Simulation summary

C18H20N2NiO4 (P-1) by r2SCAN+rVV10 → elastic constant (C24) 1.5 GPa, elastic constant (C25) 0.0 GPa, elastic constant (C26) -1.3 GPa, elastic constant (C34) -2.4 GPa, elastic constant (C35) 3.8 GPa, elastic constant (C36) 2.2 GPa
Ba3Ir2H12 (P-3m1) by r2SCAN → formation energy -0.67 eV/atom
orthorhombic PdSe2 (Pbca) by r2SCAN + SOC (remark: The undoped crystal's own electrons and holes change the coefficient by 10 μV/K or more up to 10²⁰ per cm³ at 300 K, up to 10²⁰ at 600 K and up to 10²⁰ at 900 K, and the second set's often at heavier doping and lower temperature too. Those values, of which some even have their sign reversed, hang on the overlap, and on giving electrons and holes the same relaxation time. r2SCAN can close a real gap. HSE06 gives these bands a gap of 0.57 eV) → undoped Seebeck coefficient (a, 300 K) -164 μV/K, undoped Seebeck coefficient (a, 600 K) -146 μV/K, undoped Seebeck coefficient (a, 900 K) -124 μV/K, undoped Seebeck coefficient (b, 300 K) -153 μV/K, undoped Seebeck coefficient (b, 600 K) -154 μV/K, undoped Seebeck coefficient (b, 900 K) -143 μV/K
MgSbO3 (R3), no spin by r2SCAN → formation energy -1.99 eV/atom
Sc2Se3 (Immm) by r2SCAN → vibrational free energy (50 K) 29 meV/atom, vibrational free energy (100 K) 26 meV/atom, vibrational free energy (200 K) 6 meV/atom, vibrational free energy (298 K) -24 meV/atom, vibrational free energy (600 K) -161 meV/atom, vibrational free energy (1000 K) -402 meV/atom
CaPtTeO6 (P312) by r2SCAN → static dielectric constant 8.9
Y2MgAl2 (P4/mbm) by r2SCAN → unscreened plasma energy of free electrons 3.39 eV, least unscreened plasma energy over polarisations 3.22 eV, lowest plasmon 12.93 eV, plasmonic quality −ε1/ε2 at 633 nm 0.23, sunlight absorbed by an opaque piece 41 %, daylight through a 10 nm film 32 %
Co2Pt (Cmcm) by r2SCAN → shear modulus 87.0 GPa, Young's modulus 232 GPa, Poisson ratio 0.33, density 13.9 g/cm³, hydrostatic bulk modulus 231 GPa, universal anisotropy index 0.23
Ni5Cu3 (Cmmm) by WC → density of states within about 0.2 eV of the Fermi level 1.225 states/eV per atom, spin polarisation near the Fermi level -48.49 %, largest spin moment on one atom 0.455 μB
YAu2Bi (Fm-3m) by r2SCAN → electrons per atom (filled shells, Y 4d) 2.1, band centre from the Fermi level (filled shells, Y 4d) -3.13 eV, electrons per atom (filled shells, Au 5d) 9.6, band centre from the Fermi level (filled shells, Au 5d) -4.90 eV, electrons per atom (filled shells, Bi 6s) 1.8, band centre from the Fermi level (filled shells, Bi 6s) -11.27 eV
CuBr(110)/CuInSe2(110) by r2SCAN+rVV10 → work of separation 0.663 J/m², shortest distance across 2.32 Å, interface dipole 0.00440 eV
Zr3Ti3Ge2Si (P-62m) by r2SCAN → volume 17.9 Å³/atom
Li2AgMnCl6 (P1) by r2SCAN+U → net magnetic moment 0.40 μB/atom
PbS(111)/hexagonal CdS(0001)A by r2SCAN+rVV10 → work of separation 0.63 J/m², shortest distance across 2.57 Å, interface dipole -0.46 eV
La4Zn4InSn3 (Pm) by PET-OMat-S (machine-learned potential) → bulk modulus 54 GPa
Hf7ZrO16 (I-4m2), (101) surface plane, outermost layer 2 O, subsurface 2 O and Hf3Zr, from the bulk band edges by r2SCAN → surface electron affinity 2.42 eV
CaZn2Te3 (Cc) by HSE06 → theoretical least direct gap 2.45 eV
Cu2HgGeSe3Te (Cm), +1.2% uniaxial strain along [010] by PBEsol → volume 24.2 Å³/atom
Ag2GaBSe4 (I-4) by r2SCAN → strongest infrared line 536 cm-1, strongest infrared line's intensity 850 km/mol, total infrared intensity 1829 km/mol, highest polar longitudinal frequency 550 cm-1
Ti2NbC3 (P-3m1) by r2SCAN → volume 10.5 Å³/atom
UCo2Ge2 (I4/mmm) by PBEsol → density 11.01 g/cm³, mean distance to the nearest neighbour 2.455 Å, lattice constant a 3.966 Å, lattice constant c 9.614 Å, mean distance from the Co site to its 4 nearest neighbours 2.304 Å; vs measured: a = 4.008, c = 9.842 Å (diffraction)
YSiF7 (P2_1), conduction electrons by r2SCAN + SOC (remark: The electrons are so heavy that they may hop rather than move in bands, which the calculation assumes) → Seebeck coefficient at 300 K (doping 1e+18 per cm³) -719 μV/K, Seebeck coefficient at 300 K (doping 1e+19 per cm³) -521 μV/K, Seebeck coefficient at 300 K (doping 1e+20 per cm³) -323 μV/K, Seebeck coefficient at 300 K (doping 1e+21 per cm³) -131 μV/K
YSc2AlN4 (R-3m), +0.8% biaxial strain in the (10-10) plane by PBEsol → lowest optical phonon at the zone centre (negative if imaginary) 131.7 cm⁻¹
Sr2PdPt3Al4 (P-4m2) by r2SCAN → superconducting temperature at other mu star (0.10) 0.63 K, superconducting temperature at other mu star (0.16) 0.13 K
Ba3SrNb2O9 (P-3m1), -4.5% biaxial strain in the (10-10) plane by HSE06 → theoretical band gap 4.36 eV
Co2HfNb4Se12 (C2/m) by r2SCAN+rVV10 → states at the Fermi level 0.16 per eV per atom
(H3O)Fe(H5O2)F5·2H2O (Pc) by r2SCAN+U+rVV10 shifted to the HSE06 gap → onset of direct absorption at 1 per μm 5.71 eV, theoretical onset above band gap 0.51 eV, onset of direct absorption at 10 per μm 6.41 eV, direct absorption at 589 nm 0.00 per μm, efficiency of an ideal solar cell 0.5 μm thick by direct absorption 0.0 %
Ta2Pd9Ga (P4/mmm) by r2SCAN → colour CIELAB (L*) 83, colour CIELAB (a*) -2, colour CIELAB (b*) 2, colour CIELAB (C*) 3
LaHfRh2 (P4/mmm) by HISS → lowest optical phonon at the zone centre (negative if imaginary) 61.23 cm⁻¹
CaAu2SnS4 (I222) by r2SCAN+rVV10 → theoretical least direct gap with spin-orbit coupling 1.79 eV
RbTl2UI6 (R3) by r2SCAN+U → electron mass (in the ab plane) 4.8 m_e, electron mass (along c) 2.0 m_e
Ni6AlGe (P4/mmm) by r2SCAN → mean Bader charge (Ni) -0.36 e, mean Bader charge (Al) 2.02 e, mean Bader charge (Ge) 0.16 e